First-principles data

| crystal | symmetry | system | method | remark | result | measured |
|---|---|---|---|---|---|---|
| triclinic CoLi₂Rb₂O₄ | P1̄ | - | r2SCAN+U | - | computed smallest direct band-gap energy Eg,dir 1.93 eV | - |
| monoclinic Nd₂Ca₃Ge₄ | P2₁/c | - | HSE | 4f levels left out | computed smallest direct band-gap energy Eg,dir 0.53 eV | - |
| triclinic TiIn₂LiCl₆ | P1̄ | - | HSE | - | computed smallest direct band-gap energy Eg,dir 2.69 eV | - |
| KAuAsS3 | C2/m | - | r2SCAN+rVV10 | - | computed smallest direct band-gap energy Eg,dir 1.46 eV; computed electronic band gap Eg with SOC included 1.16 eV | - |
| zinc-blende InP | F-43m | on the r2SCAN+rVV10 structure | HSE06 with spin-orbit coupling | - | computed smallest direct band-gap energy Eg,dir 1.38 eV | band gap 1.42 eV (zincblende) |
| tetragonal V₂MnO₄ | I4₁/amd | - | HSE | - | computed smallest direct band-gap energy Eg,dir 2.86 eV | - |
| Tl3PbCd2F9 | P-3m1 | - | HSE | - | computed smallest direct band-gap energy Eg,dir 4.41 eV; computed electronic band gap Eg with SOC included 4.21 eV; computed SOC-corrected minimum direct gap 4.21 eV | - |
| monoclinic Cu₂Sr₄O₇ | P2₁/c | - | HSE | - | computed smallest direct band-gap energy Eg,dir 2.32 eV; computed electronic band gap Eg with SOC included 2.16 eV | - |
| trigonal W₂HfO₈ | P3̄m1 | - | HSE | - | computed smallest direct band-gap energy Eg,dir 5.40 eV; ρ 5.81 g/cc; energy relative to competing phases 11 meV/atom | - |
| monoclinic V₃CaO₈ | Cm | - | r²SCAN | - | computed smallest direct band-gap energy Eg,dir 0.57 eV | - |
| RbAgZrSe2S | P21/m | - | HSE | - | computed smallest direct band-gap energy Eg,dir 1.27 eV; computed electronic band gap Eg with SOC included 1.14 eV | - |
| tetragonal ZnSrO₂ | I4̄2d | - | HSE | - | computed smallest direct band-gap energy Eg,dir 3.57 eV; computed electronic band gap Eg with SOC included 3.57 eV | ZnSrO2 (Pnma): band gap 3.95 eV (nanostructure, optical absorption edge) |
| monoclinic AuRbCsAs | P2₁/m | - | HSE | - | computed smallest direct band-gap energy Eg,dir 1.49 eV; computed electronic band gap Eg with SOC included 1.32 eV; computed SOC-corrected minimum direct gap 1.42 eV | - |
| Mg4VO5 | I4/m | - | r2SCAN+U | - | computed smallest direct band-gap energy Eg,dir 2.55 eV | - |
| monoclinic CH₆N₂OS | P2₁/c | - | r2SCAN+rVV10 | - | computed smallest direct band-gap energy Eg,dir 4.11 eV | - |
| orthorhombic PdPS | Pbcn | - | HSE | - | computed smallest direct band-gap energy Eg,dir 1.97 eV | optical gap 1.38 eV (single crystal, 298 K, optical transmission) |
| trigonal HfFeI₆ | P3̄1c | - | HSE | - | computed smallest direct band-gap energy Eg,dir 2.86 eV | - |
| monoclinic MnMgF₄ | P2₁/c | - | r2SCAN+U | - | computed smallest direct band-gap energy Eg,dir 4.45 eV | - |
| monoclinic YLa₂Cs₃Te₆ | C2/m | - | HSE | - | computed smallest direct band-gap energy Eg,dir 2.55 eV; computed electronic band gap Eg with SOC included 1.83 eV; computed SOC-corrected minimum direct gap 2.42 eV | - |
| hexagonal CaO | P6₃/mmc | - | HSE | - | computed smallest direct band-gap energy Eg,dir 5.53 eV | CaO (phase not stated): smallest direct gap 6.93 eV (85 K, from exciton states) |
| tetragonal Fe₂Sm₂O₃Se₂ | I4/mmm | - | r²SCAN | 4f levels left out | computed smallest direct band-gap energy Eg,dir 0.56 eV | - |
| triclinic C₂₂H₂₅NO₅S | P1 | - | HSE | - | computed smallest direct band-gap energy Eg,dir 4.70 eV; computed electronic band gap Eg with SOC included 4.70 eV | - |
| rhombohedral LuKO₂ | R3̄m | - | HSE | - | computed smallest direct band-gap energy Eg,dir 5.38 eV; ρ 6.64 g/cc; energy relative to competing phases -158 meV/atom | - |
| Li2Ta2OSF8 | P4/n | - | r2SCANh | - | computed smallest direct band-gap energy Eg,dir 4.52 eV; computed electronic band gap Eg with SOC included 4.34 eV; ρ 4.48 g/cc; energy relative to competing phases 40 meV/atom | - |